Computed values

| Formula | Symmetry | Case | Method | Remark | Result | lab value |
|---|---|---|---|---|---|---|
| CdHe$_{2}$TiF$_{6}$ | #225 | - | LDA | - | lowest zone-center optical phonon frequency (negative if imaginary) -37.56 1/cm | - |
| AgVZr$_{2}$N | #123 | - | r2SCAN | - | 2p orbital population per N atom (occupied states) 4.1; mean energy of the filled nitrogen 2p states measured from the Fermi level -5.21 eV | - |
| RuPd5 | P-62m | +3% uniaxial strain along [11-20] | HSE06 | - | lowest zone-center optical phonon frequency (negative if imaginary) -339.4 1/cm | - |
| AlCo$_{4}$Mn$_{2}$Ge | #166 | - | r2SCAN | - | average volume per atom 11.4 Å³ per atom | - |
| Pm-3m RbCaF3(110) on R-3m CdCN2(01-12) | - | - | r²SCAN+rVV10 | - | interfacial work of separation 0.728 J/m2; closest atomic contact across the interface 2.25 Å; interface dipole potential -0.0972 eV | - |
| WP2O7 | Pa-3 | - | HSE06 | - | calculated bandgap energy 1.57 eV | - |
| β-TaNO | P21/c | +0.8% biaxial strain in the (010) plane | PET-OMAD-S+D3(BJ) (machine-learned potential) | - | average volume per atom 10.5 Å³ per atom | unstrained TaNO (P21/c): volume 10.76 Å³/atom (diffraction) |
| Ru$_{2}$BiO$_{6}$ | #162 | - | r2SCAN | - | magnetic moment 0.00 Bohr magnetons per atom | - |
| As$_{2}$Te$_{3}$O$_{11}$ | #2 | - | r²SCAN+rVV10 | - | bulk-to-shear modulus ratio 1.82; longitudinal speed of sound 3.59 km s⁻¹; v$_{t}$ 2.02 km s⁻¹; average acoustic velocity 2.25 km s⁻¹; Debye temperature 275 K; κ$_{L}$,min 0.72 W/(m·K) | - |
| Cd3ZnSe4 | P-43m | - | r2SCAN | - | powder SHG coefficient 25.6 pm/V; largest second-harmonic generation d coefficient for all-parallel polarisations 34.9 pm/V; refractive index (RI) 2.555; Miller's delta 0.152 pm/V | - |
| FrCuF3 | P4/mbm | - | r2SCAN | - | mean Fr Bader volume 33.9 Å3; mean Cu Bader volume 11.0 Å3; mean F Bader volume 14.2 Å3 | - |
| γ-CuI | - | - | a thermal average over PBEsol's bands (fitted to HSE06's, with spin-orbit coupling) | - | valence-band conductivity effective mass based on HSE06 bands 0.649 m0 | - |
| PdCoO$_{2}$ (01-12)/gallium antimonide (110) | - | - | r²SCAN+rVV10 | - | closest atomic contact across the interface 1.96 Å; interface dipole potential 0.647 eV | - |
| Ca4Al6O13 | I-43m | - | derived from diffusion Monte Carlo on cohesion (with LDA's fixed nodes) and from the RPA on formation and cohesion (on r²SCAN's orbitals) | - | cohesive energy missed by the RPA 0.32 eV atom⁻¹ | - |
| PaRbTe$_{2}$Cl | #11 | - | r²SCAN+rVV10 | - | Pa-site μ$_{spin}$ magnitude (incl. SOC) 0.88 μ_B | - |
| RuMn$_{3}$Nb$_{12}$ | #221 | double counting: fixed, bands: r2scan, kelvin: 600 | r²SCAN+DMFT at 600 K with a fixed double counting | - | percentage of magnetic-ion-derived states at the poorer edge of the DMFT gap E$_{g}$, reported as 0 if E$_{g}$ is zero or set by a wide band 0.00 % | - |
| AuAg$_{2}$Mg$_{2}$ | #12 | - | r2SCAN | - | bulk modulus K 85 GPa | - |
| Ca3Zn4Ga2 | C2/m | - | r2SCAN | - | electric field gradient V$_{zz}$ at Ga 10.4 ×10²¹ V/m²; η$_{Q}$(Ga) 0.06; Ga quadrupolar coupling constant C$_{Q}$ (absolute value) 42.9 MHz; highest pure quadrupole resonance frequency of gallium 21.5 MHz | - |
| Au$_{4}$AgPd$_{3}$ | #139 | - | r2SCAN | - | electric field gradient V$_{zz}$ at Ag 0.61 ×10²¹ V/m²; η$_{Q}$(Ag) 0.00 | - |
| SrNi3Si2 | P6/mmm | - | SevenNet-0 (machine-learned potential) | - | formation enthalpy -0.55 eV atom⁻¹ | - |
| CrTi$_{2}$Si$_{2}$ | #127 | - | r2SCAN | - | Cr quadrupolar coupling constant C$_{Q}$ (absolute value) 9.14 MHz; highest pure quadrupole resonance frequency of chromium 4.57 MHz; electric field gradient V$_{zz}$ at Si 1.75 ×10²¹ V/m²; η$_{Q}$(Si) 0.03 | - |
| Rb4CsH5 | R-3m | - | TM | - | calculated bandgap energy 2.50 eV | - |
| Cr$_{2}$NbC$_{2}$ (011) surface | #63 | - | r2SCAN | - | electron work function 4.15 eV | - |
| AgGeSbO$_{5}$ | #15 | antisite antimony on the silver sublattice (Sb$_{Ag}$), optimal growth conditions for forming the defect | r²SCAN with HSE06 band edges | further charges may be stable | formation energy with the Fermi level at midgap 0.72 eV | - |
| β-FeSi$_{2}$ | - | - | PBE | - | formation enthalpy -0.44 eV atom⁻¹ | formation enthalpy -81.9 kJ/mol |
| CdAg$_{3}$Na$_{3}$Cl$_{8}$ | #166 | - | r2SCAN | - | effective mass of electrons in the (001) plane 0.40 m0; m$_{e}$*[001] 0.39 m0 | - |
| ZnCuNiV | #99 | - | r2SCAN | - | L* value 79; CIE 1976 a* coordinate -1; CIELAB b* 0.00; chroma (C*$_{ab}$) 1 | - |
| RuHg$_{2}$RbBr$_{8}$ | #2 | - | r²SCAN+rVV10 shifted to the HSE06 gap | - | long-wavelength refractive index 2.14; ε$_{∞}$ 4.58; refractive index n (λ = 589 nm) 2.31; static electronic birefringence 0.235; birefringence Δn at 589 nm 0.351; direct optical absorption onset E$_{onset}$ at 1 μm⁻¹ 2.07 eV | - |
| Rb2ThS3 | C2/m | - | r²SCAN+rVV10 | - | formation enthalpy -1.95 eV atom⁻¹ | - |
| InLa$_{5}$Se$_{8}$ | #82 | - | r²SCAN+rVV10 | - | bulk modulus K 62 GPa | - |
| (NF$_{3}$)$_{2}$·HF | #5 | - | BSE on r²SCAN | - | nitrogen K-edge XANES linear dichroic signal 22.18 Mb; BSE depth of the lowest-energy N K-edge XAS peak below the CBM 9.0 eV | - |
| Fm-3m PbS(100) on Im-3 IrAs3(100) | - | - | r²SCAN+rVV10 with HSE06 band edges | - | valence band offset E$_{v}$(film) − E$_{v}$(substrate) -0.32 eV | - |